{"formula": "hexagonal Zr3Ir2AgAl3", "sg": "P-62m", "xc": "PBEsol", "bulk modulus [GPa]": 159}
{"formula": "tetragonal Hf2Ni2AlSb", "sg": "I-42d", "xc": "HSE06 with spin–orbit coupling", "a-axis Seebeck coefficient α_a (undoped, T = 300 K) [uV/K]": -541, "a-axis Seebeck coefficient α_a (undoped, T = 600 K) [uV/K]": -279, "a-axis Seebeck coefficient α_a (undoped, T = 900 K) [uV/K]": -223, "intrinsic Seebeck coefficient along the c axis at 300 K [uV/K]": -166, "intrinsic Seebeck coefficient along the c axis at 600 K [uV/K]": -292, "intrinsic Seebeck coefficient along the c axis at 900 K [uV/K]": -265}
{"formula": "triclinic C8H12I2N4Se2", "sg": "P-1", "xc": "r2SCAN with spin–orbit coupling", "spin-orbit-induced spin splitting in the valence band [meV]": 0.00, "k-linear spin-splitting coefficient of the valence band [eV Å]": 0.00, "magnitude of the conduction-band spin splitting [meV]": 0.00, "spin-splitting parameter α of the conduction band [eV Å]": 0.00}
{"formula": "rocksalt ScN", "sg": "Fm-3m", "xc": "first-order quasi-harmonic phonons in HSE06 (with r2SCAN's k-mesh correction)", "mean atomic volume at 300 K from the HSE06 hybrid functional with lattice vibrations included [Å³ per atom]": 11.43, "degree of cancellation of the positive part of the thermal expansion by negative-γ phonon modes at 300 K with the HSE06 hybrid functional [%]": 0.00, "lab value": "volume 11.46 Å³/atom (diffraction)"}
{"formula": "tetragonal Cs2TlVSe4", "sg": "I-42m", "case": "-2.25% strain along the [110] axis, no transverse cell relaxation", "xc": "PBEsol", "lowest zone-centre optic mode frequency (negative when imaginary) [cm⁻¹]": 33.24}
{"formula": "orthorhombic Ca3TaAs3O", "sg": "Pnma", "xc": "r2SCAN", "electron effective mass m* [m0]": 0.80}
{"formula": "cubic ordered ZnTe0.75Se0.25", "sg": "P-43m", "case": "electrons", "xc": "r2SCAN with spin–orbit coupling", "absolute Seebeck coefficient S(T = 900 K) at doping level N = 1e+18 cm⁻³ [uV/K]": -477, "absolute Seebeck coefficient S(T = 900 K) at doping level N = 1e+19 cm⁻³ [uV/K]": -284, "absolute Seebeck coefficient S(T = 900 K) at doping level N = 1e+20 cm⁻³ [uV/K]": -122}
{"formula": "cubic ordered Hf0.75Zr0.25N", "sg": "Pm-3m", "xc": "LDA (VWN)", "density of states within about 0.2 eV of the Fermi energy [states/eV per atom]": 0.314}
{"formula": "Ta5Mn", "sg": "P4/mmm", "case": "(001) surface, ending in Ta over Ta and Mn", "xc": "r2SCAN", "workfunction [eV]": 4.3}
{"formula": "TeO2", "sg": "Ima2", "xc": "r2SCAN", "vibrational free energy at 50 K [meV/atom]": 59, "vibrational free energy at 100 K [meV/atom]": 55, "vibrational free energy at 200 K [meV/atom]": 41, "vibrational free energy at 298 K [meV/atom]": 19, "vibrational free energy at 600 K [meV/atom]": -87, "vibrational free energy at 1000 K [meV/atom]": -283}
{"formula": "Cu3POSe3", "sg": "Cm", "xc": "HSE06", "formation energy [eV per atom]": -0.5}
{"formula": "rhombohedral Hf2SnN", "sg": "R3m", "xc": "PET-OMat-S (machine-learned potential)", "bulk modulus [GPa]": 152}
{"formula": "Sc3RhS6", "sg": "R-3", "xc": "r2SCAN shifted to the HSE06 gap", "long-wavelength refractive index": 3.17, "clamped-ion dielectric permittivity ε(∞)": 10.0, "real part of the complex refractive index at 589 nm": 3.48, "long-wavelength Δn": 0.156, "optical anisotropy Δn (589 nm)": 1.245, "photon energy at which the direct absorption coefficient reaches 1 μm⁻¹ [eV]": 1.67}
{"formula": "hexagonal Mn2N", "sg": "P63/mmc", "case": "biaxial ε_∥ = +3.6%, (0001) plane", "xc": "MACE-MPA-0 (machine-learned potential)", "average volume per atom [Å³ per atom]": 10}
{"formula": "CrPSeS3", "sg": "C2/m", "xc": "r2SCAN+rVV10", "exfoliation energy [meV/Å²]": 17.7, "exfoliation energy E_exf [meV/atom]": 60, "monolayer ionization energy [eV]": 6.05, "electron affinity of the monolayer [eV]": 4.68}
{"formula": "CuAsO3", "sg": "R-3", "xc": "r2SCAN", "occupation n_3d per Cu atom": 9.7, "E_F-referenced center of mass of the occupied Cu 3d partial DOS [eV]": -0.63, "occupation n_4s per As atom": 0.8, "E_F-referenced center of mass of the occupied As 4s partial DOS [eV]": -12.20, "occupation n_4p per As atom": 1.2, "E_F-referenced center of mass of the occupied As 4p partial DOS [eV]": -8.25}
{"formula": "orthorhombic YFe7Co5", "sg": "Imm2", "xc": "r2SCAN", "Bader partial charge averaged over Y sites [e]": 1.68, "Bader partial charge averaged over Fe sites [e]": 0.05, "Bader partial charge averaged over Co sites [e]": -0.40}
{"formula": "rhombohedral B4C", "sg": "R-3m", "case": "electrons", "xc": "HSE06 with spin–orbit coupling", "maximum PF/τ at 300 K [×10¹⁰ W/(m K² s)]": 22, "maximum PF/τ at 600 K [×10¹⁰ W/(m K² s)]": 51, "maximum PF/τ at 900 K [×10¹⁰ W/(m K² s)]": 70}
{"formula": "monoclinic Cu2HgSiSe3S", "sg": "Cm", "case": "electrons", "xc": "HSE06 with spin–orbit coupling", "absolute Seebeck coefficient S(T = 900 K) at doping level N = 1e+18 cm⁻³ [uV/K]": -410, "absolute Seebeck coefficient S(T = 900 K) at doping level N = 1e+19 cm⁻³ [uV/K]": -226, "absolute Seebeck coefficient S(T = 900 K) at doping level N = 1e+20 cm⁻³ [uV/K]": -119}
{"formula": "C5H5CuN6O", "sg": "P21/c", "xc": "r2SCAN+rVV10 shifted to the HSE06 gap", "calculated absorption onset energy minus bandgap [eV]": 0.08, "photon energy at which the direct absorption coefficient reaches 10 μm⁻¹ [eV]": 3.05, "coefficient of direct absorption for 589 nm light [per μm]": 3.1, "ideal PCE at 0.5 μm absorber thickness (direct transitions only) [%]": 30.4}
{"formula": "cubic Fe", "sg": "Fm-3m", "case": "uniaxial [111] strain of +1.5%", "xc": "GW (G0W0@PBE)", "calculated bandgap energy [eV]": 0.0, "lab value": "unstrained Fe (Im-3m): band gap 0 eV (a metal, no gap)"}
{"formula": "orthorhombic KNa2AuSe2", "sg": "Pnnm", "xc": "HSE06", "remark": "doubtful", "hole effective mass m_h* harmonically averaged over directions [m0]": 1.283}
{"formula": "monoclinic HfSnSe2Te2", "sg": "C2/m", "xc": "optB88-vdW", "average volume per atom [Å³ per atom]": 30}
{"formula": "hexagonal YIrAl", "sg": "P-62m", "xc": "PET-OMAD-S (machine-learned potential)", "lowest zone-centre optic mode frequency (negative when imaginary) [cm⁻¹]": 72.45}